Computed values

Within DFT (PBE), TbPtGe in Imm2, #44 is found to have a cell volume per atom of 20 Å³ per atom. Experimentally, TbPtGe (Pnma) has a volume of 18.98 Å³/atom (diffraction). Within PET-MAD-S 1.6 (machine-learned potential), Ti3CN2 in P-3m1, #164 is found to have an E_f of -1.7 eV atom⁻¹. Sr4PtSe3 in Pm-3m, #221 was studied in r²SCAN, of the electrons alone, at long wavelengths, where its birefringence equals 0.000 and its index of refraction (n) equals 2.389. Within DFT (PBEsol), LiRu2B2 in P4/mbm, #127 is found to have a cell volume per atom of 9 Å³ per atom.